Calculated properties

PBEsol+DMFT gives Mn4Pt5Ni (space group No. 123) (at 1.5 GPa) a largest paramagnetic-state d-shell local moment at long times of 3.991 μ_B and a max. instantaneous d moment of 4.090 μ_B. HSE06 hybrid DFT gives BaB2SnO6 (space group No. 148) a calculated E_gap of 5.7 eV. SevenNet-l3i5 (machine-learned potential) gives Cd4MgSe5 (space group No. 166) an average volume per atom of 23 Å3/atom. r2SCAN+D3(BJ) gives W3VS8 (space group P-6m2) an average volume per atom of 18 Å3/atom. r2SCAN meta-GGA gives Pd4Cu3Al (space group No. 139) a G of 53.8 GPa, a modulus of elasticity of 146 GPa, a Poisson's ratio ν of 0.36, a density of 10 g cm⁻³, a modulus of hydrostatic compression of 176 GPa and an elastic anisotropy index Aᵁ of 3.9. r2SCAN meta-GGA gives PdPtZnIn (space group No. 216) a DOS at EF of 0.35 per eV per atom. r2SCAN meta-GGA gives Mg2Ge3O8 (space group No. 212) an average volume per atom of 11 Å3/atom. r2SCAN meta-GGA gives aluminum orthoborate (AlBO3) (space group No. 9) a magnetization M of 0.0 μB per atom. DFT (PBEsol) predicts that Y5HfN6 (space group No. 12) (remark: without LO-TO splitting) has a highest phonon wavenumber at q = 0 (without LO–TO splitting) of 567 1/cm. r2SCAN+rVV10 shifted to the HSE06 gap gives C5H8IN3 (space group No. 14) a long-wavelength refractive index of 1.88, an ε_inf of 3.53, a refractive index at a wavelength of 589 nm of 2.00, an optical birefringence (λ → ∞) of 0.199, a Δn(589 nm) of 0.258 and an Abbe number (νd) of 6.8. r2SCAN+rVV10 predicts that C13H17ClN4O3 (space group P-1) has a formation energy per atom of -0.2 eV/atom. HSE06 hybrid DFT gives Sn2VF8 (space group No. 12) a magnitude of the largest V magnetic moment within atomic spheres of 0.77 μ_B. HSE06 hybrid DFT predicts that a H interstitial (H_i) in cadmium telluride (CdTe) has a transition level ε(-/+) measured from the VBM of 1.34 eV and a transition level ε(-/+) measured down from the CBM of 0.17 eV. r2SCAN meta-GGA predicts that K2MnSe2 (space group No. 72) has a largest site-resolved magnetic moment of 4.18 μ_B, a magnetisation μ0M of 0.00 T and an energy advantage of parallel spin alignment over the best alternative arrangement of -159 meV per magnetic atom. r2SCAN with HSE06 band edges predicts that an O monovacancy (V_O) in lanthanum zirconate (La2Zr2O7) (space group No. 12) (site 2c at 0 0 0.5, in the growth that favours it most) has a formation energy in the +2 charge state with the Fermi level at the valence band maximum of -6.11 eV, a formation energy in the +1 charge state with the Fermi level at the valence band maximum of -2.84 eV, a formation energy in the 0 charge state with the Fermi level at the valence band maximum of 1.22 eV, a formation energy in the -1 charge state with the Fermi level at the valence band maximum of 6.30 eV, a formation energy in the -2 charge state with the Fermi level at the valence band maximum of 11.66 eV and a formation energy in the -3 charge state with the Fermi level at the valence band maximum of 17.51 eV. HSE06 hybrid DFT gives B3 zinc oxide (-2.4% uniaxial strain along [110]) (remark: without LO-TO splitting) a highest phonon wavenumber at q = 0 (without LO–TO splitting) of 404 1/cm. When unstrained ZnO (P63mc) is measured, the highest zone-centre phonon is 551.7 cm⁻¹ (single crystal, 10 K, inelastic neutron scattering).